Within Boltzmann equation in PET-MAD, on a structure that the potential relaxed and DFT didn't, As6 Hg1 P8 Pb1 (space group Pnma, no. 62) (temperature: 300) is found to have a Tr(κL)/3 at 300 K (BTE, ML interatomic potential) of 0.90 W/mK, a BTE-calculated κ_latt in the direction of easiest heat flow at 300 K (ML interatomic potential) of 1.98 W/mK, a lattice thermal conductivity along the least conductive direction at 300 K (BTE, machine-learned potential) of 0.33 W/mK, a max/min LTC anisotropy at 300 K (MLIP-BTE) of 6.00, a MLIP-BTE average κ_lat at 300 K with no isotope scattering of 0.90 W/mK and a mean frequency-normalised phonon linewidth at 300 K from MLIP-based Boltzmann transport of 1.9 %.

As2 Hg1 O6 (space group P-31m, no. 162) (temperature: 300) was studied in Boltzmann equation in PET-MAD, on a structure that the potential relaxed and DFT didn't, where its Tr(κL)/3 at 300 K (BTE, ML interatomic potential) equals 8.03 W/mK, its BTE-calculated κ_latt in the direction of easiest heat flow at 300 K (ML interatomic potential) equals 10.30 W/mK, its lattice thermal conductivity along the least conductive direction at 300 K (BTE, machine-learned potential) equals 3.48 W/mK, its max/min LTC anisotropy at 300 K (MLIP-BTE) equals 2.96, its MLIP-BTE average κ_lat at 300 K with no isotope scattering equals 8.06 W/mK and its mean frequency-normalised phonon linewidth at 300 K from MLIP-based Boltzmann transport equals 1.1 %.

Within Boltzmann equation in PET-OMat, on a structure that the potential relaxed and DFT didn't, ErInO3 (space group P63cm) (temperature: 300) is found to have a Tr(κL)/3 at 300 K (BTE, ML interatomic potential) of 7.55 W/mK, a BTE-calculated κ_latt in the direction of easiest heat flow at 300 K (ML interatomic potential) of 9.25 W/mK, a lattice thermal conductivity along the least conductive direction at 300 K (BTE, machine-learned potential) of 6.70 W/mK, a max/min LTC anisotropy at 300 K (MLIP-BTE) of 1.38, a MLIP-BTE average κ_lat at 300 K with no isotope scattering of 7.62 W/mK and a mean frequency-normalised phonon linewidth at 300 K from MLIP-based Boltzmann transport of 2.3 %.

Within Boltzmann equation in PET-OMAD (on a structure that the potential relaxed and DFT didn't), Ca1 Na1 P1 (space group F-43m, no. 216) (temperature: 300) is found to have a Tr(κL)/3 at 300 K (BTE, ML interatomic potential) of 7.00 W/mK, a BTE-calculated κ_latt in the direction of easiest heat flow at 300 K (ML interatomic potential) of 7.00 W/mK, a lattice thermal conductivity along the least conductive direction at 300 K (BTE, machine-learned potential) of 7.00 W/mK, a max/min LTC anisotropy at 300 K (MLIP-BTE) of 1.00, a MLIP-BTE average κ_lat at 300 K with no isotope scattering of 7.10 W/mK and a mean frequency-normalised phonon linewidth at 300 K from MLIP-based Boltzmann transport of 2.7 %.

Within Boltzmann equation in PET-MAD, on a structure that the potential relaxed and DFT didn't, Ag1 As1 O1 Th1 (space group P4/nmm, no. 129) (temperature: 300) is found to have a Tr(κL)/3 at 300 K (BTE, ML interatomic potential) of 3.08 W/mK, a BTE-calculated κ_latt in the direction of easiest heat flow at 300 K (ML interatomic potential) of 3.94 W/mK, a lattice thermal conductivity along the least conductive direction at 300 K (BTE, machine-learned potential) of 1.34 W/mK, a max/min LTC anisotropy at 300 K (MLIP-BTE) of 2.93, a MLIP-BTE average κ_lat at 300 K with no isotope scattering of 3.08 W/mK and a mean frequency-normalised phonon linewidth at 300 K from MLIP-based Boltzmann transport of 2.8 %.

Within Boltzmann equation in PET-MAD, on a structure that the potential relaxed and DFT didn't, SrCu2O2 (space group I41/amd) (temperature: 300) is found to have a Tr(κL)/3 at 300 K (BTE, ML interatomic potential) of 2.10 W/mK, a BTE-calculated κ_latt in the direction of easiest heat flow at 300 K (ML interatomic potential) of 2.31 W/mK, a lattice thermal conductivity along the least conductive direction at 300 K (BTE, machine-learned potential) of 2.00 W/mK, a max/min LTC anisotropy at 300 K (MLIP-BTE) of 1.16, a MLIP-BTE average κ_lat at 300 K with no isotope scattering of 2.11 W/mK and a mean frequency-normalised phonon linewidth at 300 K from MLIP-based Boltzmann transport of 7.6 %.

SrCa2I6 (space group C2/m) (temperature: 300) was studied in Boltzmann equation in PET-MAD, on a structure that the potential relaxed and DFT didn't, where its Tr(κL)/3 at 300 K (BTE, ML interatomic potential) equals 0.57 W/mK, its BTE-calculated κ_latt in the direction of easiest heat flow at 300 K (ML interatomic potential) equals 0.69 W/mK, its lattice thermal conductivity along the least conductive direction at 300 K (BTE, machine-learned potential) equals 0.43 W/mK, its max/min LTC anisotropy at 300 K (MLIP-BTE) equals 1.59, its MLIP-BTE average κ_lat at 300 K with no isotope scattering equals 0.57 W/mK and its mean frequency-normalised phonon linewidth at 300 K from MLIP-based Boltzmann transport equals 4.3 %.

CsLiZnO2 (space group Cccm) (temperature: 300) was studied in Boltzmann equation in PET-MAD, on a structure that the potential relaxed and DFT didn't, where its Tr(κL)/3 at 300 K (BTE, ML interatomic potential) equals 4.04 W/mK, its BTE-calculated κ_latt in the direction of easiest heat flow at 300 K (ML interatomic potential) equals 6.30 W/mK, its lattice thermal conductivity along the least conductive direction at 300 K (BTE, machine-learned potential) equals 0.89 W/mK, its max/min LTC anisotropy at 300 K (MLIP-BTE) equals 7.07, its MLIP-BTE average κ_lat at 300 K with no isotope scattering equals 4.08 W/mK and its mean frequency-normalised phonon linewidth at 300 K from MLIP-based Boltzmann transport equals 4.6 %.

half-Heusler TiIrAs (temperature: 300) was studied in Boltzmann equation in PET-MAD, on a structure that the potential relaxed and DFT didn't, where its Tr(κL)/3 at 300 K (BTE, ML interatomic potential) equals 20.99 W/mK, its BTE-calculated κ_latt in the direction of easiest heat flow at 300 K (ML interatomic potential) equals 20.99 W/mK, its lattice thermal conductivity along the least conductive direction at 300 K (BTE, machine-learned potential) equals 20.99 W/mK, its max/min LTC anisotropy at 300 K (MLIP-BTE) equals 1.00, its MLIP-BTE average κ_lat at 300 K with no isotope scattering equals 21.22 W/mK and its mean frequency-normalised phonon linewidth at 300 K from MLIP-based Boltzmann transport equals 0.5 %.

Within Boltzmann equation in PET-MAD, on a structure that the potential relaxed and DFT didn't, R-diniobium pentoxide (temperature: 300) is found to have a Tr(κL)/3 at 300 K (BTE, ML interatomic potential) of 7.91 W/mK, a BTE-calculated κ_latt in the direction of easiest heat flow at 300 K (ML interatomic potential) of 9.65 W/mK, a lattice thermal conductivity along the least conductive direction at 300 K (BTE, machine-learned potential) of 4.87 W/mK, a max/min LTC anisotropy at 300 K (MLIP-BTE) of 1.98, a MLIP-BTE average κ_lat at 300 K with no isotope scattering of 7.91 W/mK and a mean frequency-normalised phonon linewidth at 300 K from MLIP-based Boltzmann transport of 3.1 %. Experiment gives Nb2O5 (amorphous) a thermal conductivity of 1 W/(m K) (film, 298 K, before heating, picosecond thermoreflectance).

CaIBr (calcium bromide iodide) (space group P2_1/c, no. 14) (temperature: 300) was studied in Boltzmann equation in PET-MAD, on a structure that the potential relaxed and DFT didn't, where its Tr(κL)/3 at 300 K (BTE, ML interatomic potential) equals 0.91 W/mK, its BTE-calculated κ_latt in the direction of easiest heat flow at 300 K (ML interatomic potential) equals 1.00 W/mK, its lattice thermal conductivity along the least conductive direction at 300 K (BTE, machine-learned potential) equals 0.79 W/mK, its max/min LTC anisotropy at 300 K (MLIP-BTE) equals 1.27, its MLIP-BTE average κ_lat at 300 K with no isotope scattering equals 0.91 W/mK and its mean frequency-normalised phonon linewidth at 300 K from MLIP-based Boltzmann transport equals 5.2 %.

Cu2 K1 S4 V1 (space group Ama2, no. 40) (temperature: 300) was studied in Boltzmann equation in PET-MAD, on a structure that the potential relaxed and DFT didn't, where its Tr(κL)/3 at 300 K (BTE, ML interatomic potential) equals 0.52 W/mK, its BTE-calculated κ_latt in the direction of easiest heat flow at 300 K (ML interatomic potential) equals 0.85 W/mK, its lattice thermal conductivity along the least conductive direction at 300 K (BTE, machine-learned potential) equals 0.33 W/mK, its max/min LTC anisotropy at 300 K (MLIP-BTE) equals 2.59, its MLIP-BTE average κ_lat at 300 K with no isotope scattering equals 0.52 W/mK and its mean frequency-normalised phonon linewidth at 300 K from MLIP-based Boltzmann transport equals 6.0 %.

Cd1 Ge1 O8 P2 (space group C2/m, no. 12) (temperature: 300) was studied in Boltzmann equation in PET-MAD (on a structure that the potential relaxed and DFT didn't), where its Tr(κL)/3 at 300 K (BTE, ML interatomic potential) equals 4.40 W/mK, its BTE-calculated κ_latt in the direction of easiest heat flow at 300 K (ML interatomic potential) equals 6.20 W/mK, its lattice thermal conductivity along the least conductive direction at 300 K (BTE, machine-learned potential) equals 2.10 W/mK, its max/min LTC anisotropy at 300 K (MLIP-BTE) equals 3.01, its MLIP-BTE average κ_lat at 300 K with no isotope scattering equals 4.50 W/mK and its mean frequency-normalised phonon linewidth at 300 K from MLIP-based Boltzmann transport equals 2.3 %.

Within Boltzmann equation in PET-OMat (on a structure that the potential relaxed and DFT didn't), Ce1 F2 La2 O4 (space group I4/mmm, no. 139) (temperature: 300) is found to have a Tr(κL)/3 at 300 K (BTE, ML interatomic potential) of 3.90 W/mK, a BTE-calculated κ_latt in the direction of easiest heat flow at 300 K (ML interatomic potential) of 4.70 W/mK, a lattice thermal conductivity along the least conductive direction at 300 K (BTE, machine-learned potential) of 2.30 W/mK, a max/min LTC anisotropy at 300 K (MLIP-BTE) of 2.06, a MLIP-BTE average κ_lat at 300 K with no isotope scattering of 3.90 W/mK and a mean frequency-normalised phonon linewidth at 300 K from MLIP-based Boltzmann transport of 5.0 %.

Hf1 Hg1 O3 (space group R-3c, no. 167) (temperature: 300) was studied in Boltzmann equation in PET-MAD, on a structure that the potential relaxed and DFT didn't, where its Tr(κL)/3 at 300 K (BTE, ML interatomic potential) equals 6.46 W/mK, its BTE-calculated κ_latt in the direction of easiest heat flow at 300 K (ML interatomic potential) equals 6.49 W/mK, its lattice thermal conductivity along the least conductive direction at 300 K (BTE, machine-learned potential) equals 6.45 W/mK, its max/min LTC anisotropy at 300 K (MLIP-BTE) equals 1.01, its MLIP-BTE average κ_lat at 300 K with no isotope scattering equals 6.48 W/mK and its mean frequency-normalised phonon linewidth at 300 K from MLIP-based Boltzmann transport equals 2.5 %.

Within Boltzmann equation in PET-OMat, on a structure that the potential relaxed and DFT didn't, LiTm2AsS2 (space group R3m) (temperature: 300) is found to have a Tr(κL)/3 at 300 K (BTE, ML interatomic potential) of 4.59 W/mK, a BTE-calculated κ_latt in the direction of easiest heat flow at 300 K (ML interatomic potential) of 5.81 W/mK, a lattice thermal conductivity along the least conductive direction at 300 K (BTE, machine-learned potential) of 2.15 W/mK, a max/min LTC anisotropy at 300 K (MLIP-BTE) of 2.70, a MLIP-BTE average κ_lat at 300 K with no isotope scattering of 4.60 W/mK and a mean frequency-normalised phonon linewidth at 300 K from MLIP-based Boltzmann transport of 2.7 %.

Within Boltzmann equation in PET-MAD, on a structure that the potential relaxed and DFT didn't, Pt2 Se6 Zr1 (space group P-3m1, no. 164) (temperature: 300) is found to have a Tr(κL)/3 at 300 K (BTE, ML interatomic potential) of 23.06 W/mK, a MLIP-BTE average κ_lat at 300 K with no isotope scattering of 24.10 W/mK, a mean frequency-normalised phonon linewidth at 300 K from MLIP-based Boltzmann transport of 0.9 %, a coherence fraction κC/κL at 300 K (MLIP, BTE) of 0.0 %, a relative contribution of four-phonon processes to the scattering of heat-carrying modes at 300 K, from the Boltzmann transport equation with a machine-learned potential of 6 % and a MFP below which phonons contribute 50% of κ_lat at 300 K (ML potential, BTE) of 99.4 nm.

Ba1 Hg1 Te2 (space group Pnma, no. 62) (temperature: 300) was studied in Boltzmann equation in PET-MAD, on a structure that the potential relaxed and DFT didn't, where its Tr(κL)/3 at 300 K (BTE, ML interatomic potential) equals 0.69 W/mK, its BTE-calculated κ_latt in the direction of easiest heat flow at 300 K (ML interatomic potential) equals 1.00 W/mK, its lattice thermal conductivity along the least conductive direction at 300 K (BTE, machine-learned potential) equals 0.49 W/mK, its max/min LTC anisotropy at 300 K (MLIP-BTE) equals 2.04, its MLIP-BTE average κ_lat at 300 K with no isotope scattering equals 0.70 W/mK and its mean frequency-normalised phonon linewidth at 300 K from MLIP-based Boltzmann transport equals 3.9 %.

AgIn2S3Cl (space group Imm2) (temperature: 300) was studied in Boltzmann equation in PET-MAD, on a structure that the potential relaxed and DFT didn't, where its Tr(κL)/3 at 300 K (BTE, ML interatomic potential) equals 0.68 W/mK, its BTE-calculated κ_latt in the direction of easiest heat flow at 300 K (ML interatomic potential) equals 0.74 W/mK, its lattice thermal conductivity along the least conductive direction at 300 K (BTE, machine-learned potential) equals 0.60 W/mK, its max/min LTC anisotropy at 300 K (MLIP-BTE) equals 1.23, its MLIP-BTE average κ_lat at 300 K with no isotope scattering equals 0.68 W/mK and its mean frequency-normalised phonon linewidth at 300 K from MLIP-based Boltzmann transport equals 7.7 %.

BiPO4 (space group P3221) (temperature: 300) was studied in Boltzmann equation in PET-MAD, on a structure that the potential relaxed and DFT didn't, where its Tr(κL)/3 at 300 K (BTE, ML interatomic potential) equals 1.09 W/mK, its BTE-calculated κ_latt in the direction of easiest heat flow at 300 K (ML interatomic potential) equals 1.60 W/mK, its lattice thermal conductivity along the least conductive direction at 300 K (BTE, machine-learned potential) equals 0.83 W/mK, its max/min LTC anisotropy at 300 K (MLIP-BTE) equals 1.94, its MLIP-BTE average κ_lat at 300 K with no isotope scattering equals 1.09 W/mK and its mean frequency-normalised phonon linewidth at 300 K from MLIP-based Boltzmann transport equals 6.1 %.

P2-sodium cobalt oxide (temperature: 300) was studied in Boltzmann equation in PET-MAD (on a structure that the potential relaxed and DFT didn't), where its Tr(κL)/3 at 300 K (BTE, ML interatomic potential) equals 37.50 W/mK, its BTE-calculated κ_latt in the direction of easiest heat flow at 300 K (ML interatomic potential) equals 51.10 W/mK, its lattice thermal conductivity along the least conductive direction at 300 K (BTE, machine-learned potential) equals 10.5 W/mK, its max/min LTC anisotropy at 300 K (MLIP-BTE) equals 4.86, its MLIP-BTE average κ_lat at 300 K with no isotope scattering equals 37.60 W/mK and its mean frequency-normalised phonon linewidth at 300 K from MLIP-based Boltzmann transport equals 0.8 %. Measurements on NaCoO2 (R-3m) find a thermal conductivity of 37 W/(m K) (in the basal plane, 300 K).

Within Boltzmann equation in PET-MAD, on a structure that the potential relaxed and DFT didn't, Ag1 I1 In2 Se3 (space group R-3m, no. 166) (temperature: 300) is found to have a Tr(κL)/3 at 300 K (BTE, ML interatomic potential) of 1.00 W/mK, a BTE-calculated κ_latt in the direction of easiest heat flow at 300 K (ML interatomic potential) of 1.02 W/mK, a lattice thermal conductivity along the least conductive direction at 300 K (BTE, machine-learned potential) of 0.99 W/mK, a max/min LTC anisotropy at 300 K (MLIP-BTE) of 1.03, a MLIP-BTE average κ_lat at 300 K with no isotope scattering of 1.00 W/mK and a mean frequency-normalised phonon linewidth at 300 K from MLIP-based Boltzmann transport of 5.3 %.

Within Boltzmann equation in PET-MAD, on a structure that the potential relaxed and DFT didn't, Au1 Cu3 Te4 Ti1 (space group P-42m, no. 111) (temperature: 300) is found to have a Tr(κL)/3 at 300 K (BTE, ML interatomic potential) of 0.84 W/mK, a BTE-calculated κ_latt in the direction of easiest heat flow at 300 K (ML interatomic potential) of 0.96 W/mK, a lattice thermal conductivity along the least conductive direction at 300 K (BTE, machine-learned potential) of 0.58 W/mK, a max/min LTC anisotropy at 300 K (MLIP-BTE) of 1.65, a MLIP-BTE average κ_lat at 300 K with no isotope scattering of 0.84 W/mK and a mean frequency-normalised phonon linewidth at 300 K from MLIP-based Boltzmann transport of 4.8 %.

O4 Pt2 Sr1 (space group Pnma, no. 62) (temperature: 300) was studied in Boltzmann equation in PET-MAD, on a structure that the potential relaxed and DFT didn't, where its Tr(κL)/3 at 300 K (BTE, ML interatomic potential) equals 10.11 W/mK, its BTE-calculated κ_latt in the direction of easiest heat flow at 300 K (ML interatomic potential) equals 19.09 W/mK, its lattice thermal conductivity along the least conductive direction at 300 K (BTE, machine-learned potential) equals 3.88 W/mK, its max/min LTC anisotropy at 300 K (MLIP-BTE) equals 4.92, its MLIP-BTE average κ_lat at 300 K with no isotope scattering equals 10.21 W/mK and its mean frequency-normalised phonon linewidth at 300 K from MLIP-based Boltzmann transport equals 0.8 %.

Within Boltzmann equation in PET-MAD, on a structure that the potential relaxed and DFT didn't, SrWO4 (strontium tungsten oxide) (space group I4_1/amd, no. 141) (temperature: 300) is found to have a Tr(κL)/3 at 300 K (BTE, ML interatomic potential) of 2.49 W/mK, a BTE-calculated κ_latt in the direction of easiest heat flow at 300 K (ML interatomic potential) of 3.31 W/mK, a lattice thermal conductivity along the least conductive direction at 300 K (BTE, machine-learned potential) of 2.09 W/mK, a max/min LTC anisotropy at 300 K (MLIP-BTE) of 1.58, a MLIP-BTE average κ_lat at 300 K with no isotope scattering of 2.50 W/mK and a mean frequency-normalised phonon linewidth at 300 K from MLIP-based Boltzmann transport of 5.1 %. As measured, SrWO4 (I41/a) has a thermal conductivity of 3 W/(m K) (single crystal, 298 K).

Within Boltzmann equation in PET-MAD, on a structure that the potential relaxed and DFT didn't, Os3 Sb2 Ti2 (space group R3m, no. 160) (temperature: 300) is found to have a Tr(κL)/3 at 300 K (BTE, ML interatomic potential) of 9.82 W/mK, a BTE-calculated κ_latt in the direction of easiest heat flow at 300 K (ML interatomic potential) of 10.80 W/mK, a lattice thermal conductivity along the least conductive direction at 300 K (BTE, machine-learned potential) of 7.86 W/mK, a max/min LTC anisotropy at 300 K (MLIP-BTE) of 1.37, a MLIP-BTE average κ_lat at 300 K with no isotope scattering of 9.94 W/mK and a mean frequency-normalised phonon linewidth at 300 K from MLIP-based Boltzmann transport of 0.6 %.

SrCeN2 (space group R-3m) (temperature: 300) was studied in Boltzmann equation in PET-OMat, on a structure that the potential relaxed and DFT didn't, where its Tr(κL)/3 at 300 K (BTE, ML interatomic potential) equals 5.45 W/mK, its BTE-calculated κ_latt in the direction of easiest heat flow at 300 K (ML interatomic potential) equals 6.02 W/mK, its lattice thermal conductivity along the least conductive direction at 300 K (BTE, machine-learned potential) equals 4.32 W/mK, its max/min LTC anisotropy at 300 K (MLIP-BTE) equals 1.40, its MLIP-BTE average κ_lat at 300 K with no isotope scattering equals 5.46 W/mK and its mean frequency-normalised phonon linewidth at 300 K from MLIP-based Boltzmann transport equals 3.9 %.

SrSe3 (space group P-421m) (temperature: 300) was studied in Boltzmann equation in PET-MAD, on a structure that the potential relaxed and DFT didn't, where its Tr(κL)/3 at 300 K (BTE, ML interatomic potential) equals 0.79 W/mK, its BTE-calculated κ_latt in the direction of easiest heat flow at 300 K (ML interatomic potential) equals 0.85 W/mK, its lattice thermal conductivity along the least conductive direction at 300 K (BTE, machine-learned potential) equals 0.76 W/mK, its max/min LTC anisotropy at 300 K (MLIP-BTE) equals 1.12, its MLIP-BTE average κ_lat at 300 K with no isotope scattering equals 0.80 W/mK and its mean frequency-normalised phonon linewidth at 300 K from MLIP-based Boltzmann transport equals 4.7 %.

Within Boltzmann equation in PET-MAD, on a structure that the potential relaxed and DFT didn't, O1 P1 Y1 Zn1 (space group P4/nmm, no. 129) (temperature: 300) is found to have a Tr(κL)/3 at 300 K (BTE, ML interatomic potential) of 8.72 W/mK, a MLIP-BTE average κ_lat at 300 K with no isotope scattering of 8.85 W/mK, a mean frequency-normalised phonon linewidth at 300 K from MLIP-based Boltzmann transport of 1.8 %, a coherence fraction κC/κL at 300 K (MLIP, BTE) of 1 %, a relative contribution of four-phonon processes to the scattering of heat-carrying modes at 300 K, from the Boltzmann transport equation with a machine-learned potential of 6 % and a MFP below which phonons contribute 50% of κ_lat at 300 K (ML potential, BTE) of 23.2 nm.

Within Boltzmann equation in PET-MAD, on a structure that the potential relaxed and DFT didn't, RbAgHg3O4 (space group P-42m) (temperature: 300) is found to have a Tr(κL)/3 at 300 K (BTE, ML interatomic potential) of 0.57 W/mK, a BTE-calculated κ_latt in the direction of easiest heat flow at 300 K (ML interatomic potential) of 0.58 W/mK, a lattice thermal conductivity along the least conductive direction at 300 K (BTE, machine-learned potential) of 0.54 W/mK, a max/min LTC anisotropy at 300 K (MLIP-BTE) of 1.07, a MLIP-BTE average κ_lat at 300 K with no isotope scattering of 0.57 W/mK and a mean frequency-normalised phonon linewidth at 300 K from MLIP-based Boltzmann transport of 5.3 %.

Ag1 Nd1 Te2 (space group P2_12_12_1, no. 19) (temperature: 300) was studied in Boltzmann equation in PET-OMat, on a structure that the potential relaxed and DFT didn't, where its Tr(κL)/3 at 300 K (BTE, ML interatomic potential) equals 0.62 W/mK, its BTE-calculated κ_latt in the direction of easiest heat flow at 300 K (ML interatomic potential) equals 0.67 W/mK, its lattice thermal conductivity along the least conductive direction at 300 K (BTE, machine-learned potential) equals 0.58 W/mK, its max/min LTC anisotropy at 300 K (MLIP-BTE) equals 1.15, its MLIP-BTE average κ_lat at 300 K with no isotope scattering equals 0.62 W/mK and its mean frequency-normalised phonon linewidth at 300 K from MLIP-based Boltzmann transport equals 6.4 %.

As2 Be2 Te1 (space group P222_1, no. 17) (temperature: 300, grain: 50) was studied in Boltzmann equation in PET-MAD, on a structure that the potential relaxed and DFT didn't, where its Tr(κL)/3 at 300 K (BTE, ML interatomic potential) equals 20.46 W/mK, its BTE-calculated κ_latt in the direction of easiest heat flow at 300 K (ML interatomic potential) equals 23.42 W/mK, its lattice thermal conductivity along the least conductive direction at 300 K (BTE, machine-learned potential) equals 18.83 W/mK, its max/min LTC anisotropy at 300 K (MLIP-BTE) equals 1.24, its MLIP-BTE average κ_lat at 300 K with no isotope scattering equals 21.50 W/mK and its mean frequency-normalised phonon linewidth at 300 K from MLIP-based Boltzmann transport equals 0.4 %.